Simulation summary

- H in a dilute W–Ru alloy (20 ppm Ru) at 300 °C: PBE with harmonic solubility and trapping log10 of the apparent solubility constant in mol/(m³ Pa^(1/2)) -9.06
- strontium aluminum oxide (SrAl2O4) in R-3: r2SCAN meta-GGA formation enthalpy -3.24 eV atom⁻¹; vs observed: SrAl2O4 (P21): formation enthalpy -2340.5 kJ/mol, or -3.4654 eV/atom (298 K)
- HfAuAl in P-62m: r2SCAN meta-GGA volumetric mass density 12.32 g/cc, cohesive energy 5.10 eV atom⁻¹, density of states at the Fermi level 0.277 per eV per atom
- intermetallic SrNiIn2 in Cmcm: r2SCAN meta-GGA volume per atom 23.5 Å³ per atom
- AlO4P in C2: r2SCAN meta-GGA volume per atom 17.3 Å³ per atom; vs observed: AlO4P (P3221): volume 12.88 Å³/atom (298 K, diffraction)
- lithium palladium fluoride (Li4PdF2) in I4/mmm: r2SCAN meta-GGA volumetric mass density 3.75 g/cc, cohesive energy 3.61 eV atom⁻¹, density of states at the Fermi level 0.156 per eV per atom
- vanadium cobalt boride (VCoB3) in Cmcm: r2SCAN meta-GGA total magnetic moment per atom 0.00 μB/atom
- calcium thallium arsenide (Ca3TlAs3) in Pnma: r2SCAN meta-GGA volumetric mass density 4.95 g/cc, energy above the convex hull of competing phases 51 meV per atom, cohesive energy 3.47 eV atom⁻¹
- Ra2Ba2P2O in I4/mmm: r2SCAN+rVV10 total magnetic moment per atom 0.00 μB/atom
- intermetallic BaTl5 in P6/mmm, wavelength: 250, thickness: 10: GGA-PBEsol lowest of the three principal plasma energies 5.44 eV, ratio of the two largest principal plasma energies (smaller/larger) 0.79, power reflection coefficient at 250 nm 58 %, plasmonic quality factor −ε1/ε2 at 250 nm 1.18, lightness in CIE L*a*b* colour space 87, a* (+ red, − green) 2
- lithium beryllium silicide (Li2Be3Si) in P63/mmc: r2SCAN meta-GGA ρ(300 K) for 8 nm × 8 nm wire from r2SCAN 37.7 micro-ohm cm
- ordered Ge0.3Si0.7 in Cm, Sb_Ge defect (site 2 of 2), 1 out of 9: GGA-PBE energy of substitution 1.07 eV
- radium indium antimonide (RaIn2Sb2) in P-6m2: r2SCAN with spin-orbit coupling signed inversion gap at the r2SCAN level (positive if normal, negative if inverted) -0.41 eV
- intermetallic IrCuIn2 in P4/mmm: optB88-vdW volume per atom 17.4 Å³ per atom
- CsCl-type CdSc: GGA-PBEsol highest phonon frequency at q = 0 for the cell used in the calculation 193.5 cm^-1, Hill-averaged Poisson ratio 0.295, longitudinal sound speed in the polycrystalline material 4.499 km/s, S-wave velocity of the polycrystalline material 2.425 km/s, elastic Debye temperature θD 291.3 K
- vacancy-ordered double perovskite Rb2TeCl6 in Fm-3m: HSEsol calculated direct band gap 3.50 eV, calculated band gap including spin-orbit coupling 3.14 eV, volumetric mass density 3.17 g/cc, energy above the convex hull of competing phases -65 meV per atom; vs observed: optical gap 2.38 eV (300 K, diffuse reflectance), density 3.146 g/cm³